Calculated properties

Crystal; Space group; System; Method; Remark; Result; lab value
RhPt2Zn5; I4/mmm; -; r²SCAN; -; density of states at the Fermi energy 0.24 per eV per atom; -
triclinic C16H15N3; P-1; -; r2SCAN+rVV10; -; "bulk modulus divided by modulus of rigidity 2.86; longitudinal sound velocity v_L 3.52 km s⁻¹; transverse speed of sound 1.72 km s⁻¹; mean sound speed 1.93 km s⁻¹; Debye temperature T_D 279 K; κ_min 0.91 W/m-K"; -
monoclinic RuYCaSrO6 (010); Pc; O termination above O and Sr; r²SCAN; -; surface formation energy 1.32 J m⁻²; -
monoclinic GeAsTe3; P21/m; -; r2SCAN+rVV10; -; "phonon free energy F_ph(50 K) 17 meV per atom; phonon free energy F_ph(100 K) 10 meV per atom; phonon free energy F_ph(200 K) -20 meV per atom; phonon free energy F_ph(298 K) -62 meV per atom; phonon free energy F_ph(600 K) -234 meV per atom; phonon free energy F_ph(1000 K) -523 meV per atom"; -
tungstenite (WS2); P63/mmc; temperature: 300; r2SCAN+rVV10; -; "four-phonon scattering fraction for heat-carrying modes at 300 K from the Boltzmann transport equation with r2SCAN 4.5 %; phonon mean-free-path at a normalised accumulated thermal conductivity of 0.5 at 300 K (Peierls–Boltzmann equation, r²SCAN) 372.1 nm"; -
trigonal Sn5Al4Li9 (0001); P-3m1; half a layer of Li termination above Sn; r²SCAN; -; workfunction 3.48 eV; -
orthorhombic GaNbGe; Cmcm; -; r²SCAN; -; "orbital-resolved DOS at E_F for Nb 4d (eV⁻¹ per Nb atom) 0.58; orbital-resolved DOS at E_F for Ga 4s (eV⁻¹ per Ga atom) 0.004; orbital-resolved DOS at E_F for Ga 4p (eV⁻¹ per Ga atom) 0.074; orbital-resolved DOS at E_F for Ge 4s (eV⁻¹ per Ge atom) 0.007; orbital-resolved DOS at E_F for Ge 4p (eV⁻¹ per Ge atom) 0.047"; -
monoclinic Fe2Ni2BaN4; P21/m; -; r²SCAN; the magnetic order is undecided; "maximum local magnetic moment 2.79 μB; saturation magnetic polarisation J_s 0.06 T; Fermi-level spin polarization magnitude 2 %; min(E_non-FM) − E_FM -231 meV per magnetic atom"; -
rhombohedral Mg3TeO6; R-3; p-type carriers; r2SCAN + spin-orbit coupling; The holes are so heavy that they may hop rather than move in bands, which the calculation assumes; "thermopower at 300 K for a doping level of 1e+18 cm⁻³ 781 uV/K; thermopower at 300 K for a doping level of 1e+19 cm⁻³ 583 uV/K; thermopower at 300 K for a doping level of 1e+20 cm⁻³ 385 uV/K; thermopower at 300 K for a doping level of 1e+21 cm⁻³ 187 uV/K"; -
BaSc2Bi2S; P4/mmm; (100) surface, ending in half a plane of ScBi2 over BaScS; r2SCAN+rVV10; -; "Δz of surface Sc (positive away from the slab center) -0.16 Å; Δz of surface Bi (positive away from the slab center) -0.32 Å"; -
orthorhombic Zn3Co5; Cmmm; -; r²SCAN; -; "mean atoms-in-molecules (AIM) charge on Co -0.04 e; mean atoms-in-molecules (AIM) charge on Zn 0.06 e"; -
amorphous Fe59Cr25B11Si5; -; -; r²SCAN; a learned potential made the glass; "constant-volume specific heat (harmonic approximation, 100 K) 0.244 kJ/(kg K); constant-volume specific heat (harmonic approximation, 150 K) 0.343 kJ/(kg K); constant-volume specific heat (harmonic approximation, 200 K) 0.399 kJ/(kg K); constant-volume specific heat (harmonic approximation, 250 K) 0.433 kJ/(kg K); constant-volume specific heat (harmonic approximation, 300 K) 0.454 kJ/(kg K); constant-volume specific heat (harmonic approximation, 400 K) 0.477 kJ/(kg K)"; -
monoclinic C5FeSe5; C2/c; -; HSE06; doubtful: it includes the strain energy of another functional's geometry; ΔE_f 1.15 eV per atom; -
tetragonal ScGdSi; I4/mmm; -; r²SCAN; -; "real part of the dielectric function at 633 nm 4.3; imaginary relative permittivity (2nk) at 633 nm 21"; -
monoclinic NiCoGd3; C2/m; -; r²SCAN; -; "saturation magnetic polarisation J_s 2.24 T; P(E_F) 14 %"; net moment = 4.42 μB/atom (in a field of 70 kOe, at 5 K, by magnetisation measurements, on a polycrystal)
tetragonal Co3ZrHf2; P4/mmm; -; r²SCAN; -; "d ln M/d ln V 1.60; hydrostatic bulk modulus 145 GPa"; -